According to GGA-PBEsol, AuCuIn2Sn4 [P3m1] has a volume of 24.1 Å³ per atom. Experimentally, unstrained LiNi2P2 (I4/mmm) has a volume of 13.04 Å³/atom (diffraction). According to r²SCAN, LiNi2P2 [I4/mmm] (biaxially strained by +1.5% in the (001) plane) has a volume of 13.0 Å³ per atom. According to GGA-PBEsol, Nb2Co [P-3m1] has a volume of 15.0 Å³ per atom. According to r2SCAN+U, InTi2(PO4)3 [R-3c] has a volume of 13.2 Å³ per atom. At the r²SCAN level, Rh8Zn [I4/mmm] shows a volume of 13.8 Å³ per atom. At the r²SCAN level, Mn3GaVSe8 [R3m] shows a volume of 22.3 Å³ per atom. At the r²SCAN level, MnFe2Pt [I4/mmm] shows a volume of 13.3 Å³ per atom. According to r²SCAN, Y2MnNi2Si5 [Ibam] has a volume of 15.0 Å³ per atom. According to DFT-LDA, La3AsS2 [Immm] has a volume of 25.5 Å³ per atom. According to r²SCAN, V6WRu [Amm2] has a volume of 13.5 Å³ per atom. At the r²SCAN level, Nb2CrCo3 [R-3m] shows a volume of 13.2 Å³ per atom. At the r2SCAN+U level, a random substitutional alloy of (Fe0.75Cr0.25)2O3 [R-3c] shows a volume of 10.0 Å³ per atom. According to r2SCAN+rVV10, CsPbPdCl6 [C2] has a volume of 32.5 Å³ per atom. According to r2SCAN+rVV10, Ag8SnTe6 [Pmn21] has a volume of 26.9 Å³ per atom. At the PET-MAD-S 1.6 (machine-learned potential) level, stannite Cu2HgSiTe4 [I-42m] (-2% uniaxial strain along [100]) shows a volume of 28.0 Å³ per atom. At the HSE level, GaOF [Pmn21] shows a volume of 10.5 Å³ per atom. At the GGA-PBEsol level, SnGe [C2/m] (at 6 GPa) shows a volume of 26.0 Å³ per atom. At the BLYP level, InZrCu4 [F-43m] shows a volume of 15.6 Å³ per atom. At the r²SCAN level, Fe2Al13 [P-1] shows a volume of 14.9 Å³ per atom. At the GGA-PBEsol level, LaHfBiO6 [P312] shows a volume of 14.9 Å³ per atom. According to r2SCAN+rVV10, NaSeO2 [P2/c] has a volume of 15.2 Å³ per atom. At the r2SCAN+U level, CsFe(SO4)2 [P-3] shows a volume of 15.4 Å³ per atom. At the HSE12s+SOC level, PdAl [P213] shows a volume of 14.3 Å³ per atom. At the r²SCAN level, Y6SiS5 [C2/m] shows a volume of 21.9 Å³ per atom. At the PET-OMAD-S (machine-learned potential) level, BaAl4 [I4/mmm] (biaxially strained by +1.5% in the (001) plane) shows a volume of 23.3 Å³ per atom. According to r²SCAN, HfTaMo [I4mm] has a volume of 18.4 Å³ per atom. According to r²SCAN, Hf3NiRh2Ga2Al [Amm2] has a volume of 16.2 Å³ per atom. At the r²SCAN level, La4Co2ZnCd2 [Pm] (biaxially strained by +3% in the (001) plane) shows a volume of 25.5 Å³ per atom. At the GGA-PBEsol level, Mg2Rh3In [Cmmm] shows a volume of 15.2 Å³ per atom. At the SCAN+rVV10 level, Ta2Ru3 [Fmmm] shows a volume of 15.4 Å³ per atom. At the r2SCAN+U level, Al2CrF9 [P-3m1] shows a volume of 12.3 Å³ per atom. At the HSE level, NaIn3P2S2 [P-4m2] shows a volume of 26.4 Å³ per atom.